{"compound": "Au1 Na5 O4", "space_group": "C2/m", "method": "DFT-r2SCAN", "electron effective mass m* [m0]": 1.20}
{"compound": "C20H20N4", "space_group": "P-1", "method": "r²SCAN+rVV10", "hole effective mass m_h* at 23° to the [01−1] axis [m0]": 13, "hole effective mass m_h* at 11° to the [011] axis [m0]": 14, "hole effective mass at 19 degrees from the direction perpendicular to the bc plane [m0]": 31}
{"compound": "a-SiMgON (36.9 at.% Si, 3.6 at.% Mg, 23.8 at.% O and 35.7 at.% N)", "method": "r²SCAN+rVV10", "remark": "a learned potential made the glass", "Cahill-Pohl minimum thermal conductivity at room temperature [W m⁻¹ K⁻¹]": 1.5, "κ_min (Cahill-Pohl, high-T limit) [W m⁻¹ K⁻¹]": 2.0, "longitudinal sound velocity [km s⁻¹]": 8.64, "transverse sound velocity [km s⁻¹]": 5.02}
{"compound": "gadolinium oxyorthosilicate (Gd2SiO5)", "space_group": "C2/c", "system": "155Gd nuclear gamma resonance (NGR) spectrum", "method": "DFT-r2SCAN", "⟨δ⟩ relative to the SmPd3 source [mm/s]": 0.53}
{"compound": "Y4Mg5In", "space_group": "C2/m", "method": "DFT-r2SCAN", "C11 [GPa]": 81.2, "C12 [GPa]": 35.8, "C13 [GPa]": 29.0, "C22 [GPa]": 98.4, "C23 [GPa]": 5.3, "C33 [GPa]": 95.9}
{"compound": "Ca3Cu2O5", "space_group": "Immm", "method": "SevenNet-l3i5 (machine-learned potential)", "ΔH_f [eV per atom]": -2.0}
{"compound": "CdTiTeO6", "space_group": "P312", "method": "SevenNet-0 (machine-learned potential)", "ΔH_f [eV per atom]": -1.8}
{"compound": "Ge1 I1 O6 Rb1", "space_group": "P312", "method": "GW (G0W0@r²SCAN)", "calculated direct gap E_g^dir [eV]": 5.80, "spectral weight of the quasiparticle peak at the VBM": 0.78, "quasiparticle residue at the bottom of the conduction band": 0.83, "calculated band gap with SOC [eV]": 5.66, "calculated minimum direct band gap with spin-orbit coupling [eV]": 5.80}
{"compound": "spinel silicon nitride", "experiment": "Si3N4 (P63/m): volume = 10.39 Å³/atom (150 K, diffraction)", "method": "DFT-PBEsol", "volume [Å³/atom]": 8}
{"compound": "V2Te2O9", "space_group": "Fdd2", "system": "holes", "method": "r²SCAN+SOC", "thermopower at 900 K for a doping level of 1e+18 cm⁻³ [μV K⁻¹]": 777, "thermopower at 900 K for a doping level of 1e+19 cm⁻³ [μV K⁻¹]": 578, "thermopower at 900 K for a doping level of 1e+20 cm⁻³ [μV K⁻¹]": 380, "thermopower at 900 K for a doping level of 1e+21 cm⁻³ [μV K⁻¹]": 181}
{"compound": "In3 K3 Si20", "space_group": "Pm-3n", "method": "DFT-r2SCAN", "total magnetic moment per atom [Bohr magnetons per atom]": 0.0}
{"compound": "Au2 Ca1 Ga1 Zn1", "space_group": "I-4m2", "method": "DFT-r2SCAN", "number of 5d electrons per gold atom in filled states": 9.7, "Au 5d-band center vs. E_F (occupied states) [eV]": -5.10, "number of 3d electrons per zinc atom in filled states": 10, "Zn 3d-band center vs. E_F (occupied states) [eV]": -7.66, "number of 4s electrons per gallium atom in filled states": 1.6, "Ga 4s-band center vs. E_F (occupied states) [eV]": -6.36}
{"compound": "Al7 B1 N8", "space_group": "Cm", "system": "substitutional vanadium on the Al site, 4b site (0.34, 0.24, 0.17)", "method": "DFT-HSE06", "(−1/−2) charge transition level above the VBM [eV]": 4.78, "(−1/−2) charge transition level below the CBM [eV]": 0.28}
{"compound": "PZT 50/50 (Pb2ZrTiO6)", "space_group": "P4mm", "experiment": "PbZr0.5Ti0.5O3 (alloy): bulk modulus = 76 GPa (ceramic, sample possibly porous)", "method": "DFT-r2SCAN", "dω_max/dP [cm-1/GPa]": 6.2, "Grüneisen parameter γ_i of the highest-wavenumber mode": 0.77, "B_0 [GPa]": 96}
{"compound": "Cl3 F1 Hg2 Tl4", "space_group": "C222", "method": "DFT-PBEsol", "average electronic part of the relative permittivity": 4.963, "long-wavelength index of refraction (isotropic average)": 2.228}
{"compound": "BaPt4Ge", "space_group": "C2/m", "method": "DFT-r2SCAN", "free-carrier plasma frequency [eV]": 2.21, "rms band velocity at the Fermi level [×10⁵ m/s]": 3.40, "figure of merit ρ_0λ [×10⁻¹⁶ Ω m²]": 37.0, "smallest intraband plasma frequency [eV]": 1.31, "plasma frequency along the direction where it is highest [eV]": 2.63, "ρλ along the most favorable axis [×10⁻¹⁶ Ω m²]": 28.7}